formula & symmetry & functional & result & measured \\
\hline
ordered Ga$_{0.2}$Al$_{0.8}$Sb & I$\bar{4}$m2 & PBEsol & lowest optical phonon at the zone centre (negative if imaginary) 46.83 cm⁻¹; mean linear thermal expansion coefficient at 300 K 3.550 10⁻⁶/K; mean Grüneisen parameter at 300 K 0.434; heat capacity at constant pressure at 300 K 46.00 J/(mol K); entropy at 298.15 K 70.32 J/(mol K) & - \\
AlB2-type MgB2 & P6/mmm & PBEsol & lowest optical phonon at the zone centre (negative if imaginary) 341.3 cm⁻¹; mean linear thermal expansion coefficient at 300 K 8.391 10⁻⁶/K; thermal expansion coefficient across the c axis at 300 K 5.741 10⁻⁶/K; thermal expansion coefficient along the c axis at 300 K 13.69 10⁻⁶/K; mean Grüneisen parameter at 300 K 1.301; heat capacity at constant pressure at 300 K 49.50 J/(mol K) & linear thermal expansion coefficient 8.3 10⁻⁶/K (298 K, approximate value), linear thermal expansion coefficient 5.4 10⁻⁶/K (in the basal plane, 250 K, neutron powder diffraction), linear thermal expansion coefficient 11.4 10⁻⁶/K (AlB2 type, along c, 298 K), heat capacity 11.43 cal/(mol K) (293 K) \\
CaPdBi & F$\bar{4}$3m & PET-OMAD-S (machine-learned potential) & lowest optical phonon at the zone centre (negative if imaginary) 112.3 cm⁻¹; mean linear thermal expansion coefficient at 300 K 15.44 10⁻⁶/K; mean Grüneisen parameter at 300 K 1.690; heat capacity at constant pressure at 300 K 74.31 J/(mol K); entropy at 298.15 K 127.50 J/(mol K) & - \\
AgBiF$_{4}$ & P4/mmm & r2SCAN & lowest optical phonon at the zone centre (negative if imaginary) 68.63 cm⁻¹; mean linear thermal expansion coefficient at 300 K 22.84 10⁻⁶/K; thermal expansion coefficient across the c axis at 300 K 20.93 10⁻⁶/K; thermal expansion coefficient along the c axis at 300 K 26.66 10⁻⁶/K; mean Grüneisen parameter at 300 K 2.196; heat capacity at constant pressure at 300 K 144.42 J/(mol K) & - \\